DD-RSH-CAM run on BeAs2 in C2/c, Si on As's site, site 8f at 0.24 0.31 0.25 finished: transition level above valence band (0/-1) = 0.03 eV, transition level below conduction band (0/-1) = 0.98 eV
HSE run on TeSe2 in P2 finished: calculated band gap = 0.9 eV
r²SCAN run on ClCsF2 in No. 58 finished: electron density of states mass = 9.6 m_e, effective density of conduction states at 300 K = 7.4e+20 per cm³, distance to the next conduction band = 0.00 eV, hole mass = 11 m_e, hole density of states mass = 9.2 m_e, effective density of valence states at 300 K = 6.9e+20 per cm³
r²SCAN run on Pd2YZn10 in No. 69 finished: volume = 16 Å³ per atom
HSE run on F8Pb2V in No. 12 finished: sizes of the largest moments within atomic spheres (V) = 0.76 μB
HSE run on InGaB2P4 in Amm2 (remark: without LO-TO splitting) finished: highest zone-center phonon = 685 cm⁻¹
vdW-DF2 run on Co3NiCu2 in P-6m2 finished: magnetic moment = 0.8 μB per atom
GGA-PBEsol run on AlLu in No. 221, -1.6% uniaxial strain along [001] finished: lowest optical phonon at the zone centre (negative if imaginary) = 244.1 cm⁻¹
r²SCAN run on AuIrMgZn in No. 47 finished: mean Bader charge (Mg) = 1.63 e, mean Bader charge (Ir) = -1.10 e, mean Bader charge (Au) = -0.96 e, mean Bader charge (Zn) = 0.43 e
r2SCAN, with independent particles run on Nd2Ga7 in Fm-3m finished: film's extinction coefficient k at 365 nm = 3.59, film's refractive index n at 365 nm = 1.87
TASK run on ordered BaMo0.5W0.5O4 in No. 82, 1 + 1 superlattice (remark: doubtful) finished: electron effective mass = 5.85 electron masses
r²SCAN run on Ir3Pa in No. 221 finished: plasma frequency = 5.79 eV, rms Fermi velocity = 7.13 ×10⁵ m/s, resistivity times mean free path = 10.8 ×10⁻¹⁶ Ω m²
r²SCAN run on Ag5GeMg6 in No. 10 finished: plasma frequency = 5.94 eV, rms Fermi velocity = 9.00 ×10⁵ m/s, resistivity times mean free path = 13.3 ×10⁻¹⁶ Ω m², lowest plasma frequency = 5.40 eV, highest plasma frequency = 6.77 eV, resistivity times mean free path along best axis = 10.5 ×10⁻¹⁶ Ω m²
HSE run on pyrite palladium pernitride, (001) surface, 12.1 Å film finished: calculated band gap = 0.0 eV
r2SCAN shifted to the HSE06 gap run on lintisite (Na3LiTi2Si4O14·2H2O) finished: onset of direct absorption at 1 per μm = 5.42 eV, calculated onset above band gap = 0.01 eV, onset of direct absorption at 10 per μm = 5.43 eV, direct absorption at 589 nm = 0.00 per μm, efficiency of an ideal solar cell 0.5 μm thick by direct absorption = 0.0 %
r²SCAN run on ramsdellite titania finished: field gradient Vzz (Ti) = -2.47 ×10²¹ V/m², field gradient's asymmetry (Ti) = 0.77, quadrupole coupling size (Ti) = 14.7 MHz, highest NQR line (Ti) = 2.96 MHz; vs experiment: TiO2 (I41/amd): quadrupole coupling = 4.79 MHz (for Ti, for ⁴⁹Ti, at room temperature, by nuclear magnetic resonance, on a powder); TiO2 (P42/mnm): field gradient asymmetry = 0.19 (for Ti, at room temperature, by nuclear magnetic resonance, on a powder)
r2SCAN+rVV10 with HSE06 band edges run on 3R-tungsten disulphide in No. 160, H_i center finished: transition level above valence band (+1/0) = 1.11 eV, transition level below conduction band (+1/0) = 0.50 eV, transition level above valence band (0/-1) = 1.29 eV, transition level below conduction band (0/-1) = 0.32 eV
r2SCAN+rVV10 run on C10H24ClGaN2O2 in No. 2 finished: formation energy = -0.3 eV per atom
HSE run on CSScY in No. 187 (remark: doubtful) finished: calculated smallest direct gap = 1.156 eV
r²SCAN run on Y3CuSiS7 in P63 finished: field gradient Vzz (Si) = -0.92 ×10²¹ V/m², field gradient's asymmetry (Si) = 0.00
r²SCAN run on Co5Ga4Ge in No. 123 (remark: the magnetic order is undecided) finished: magnetic moment = 0.1 μB per atom
r2SCAN+rVV10 with HSE06 band edges run on Cmcm TiSi2(001) on Fm-3m Na2Se(111) (remark: this method failed a lab check: a barrier's change between two metals on one substrate) finished: electron barrier = 1.47 eV, hole barrier = 1.48 eV
r2SCAN+rVV10 shifted to the HSE06 gap run on AgCl6InTl in No. 5 finished: calculated onset above band gap = 0.05 eV, onset of direct absorption at 10 per μm = 1.16 eV, direct absorption at 589 nm = 1.2 per μm, efficiency of an ideal solar cell 0.5 μm thick by direct absorption = 30.6 %
PET-OMAD-S (machine-learned potential) run on As2La2Pt in No. 194, +1.5% biaxial strain in the (0001) plane finished: energy relative to the unstrained cell = 4.482 meV/atom, mean in-plane stress, positive in tension = 2.017 GPa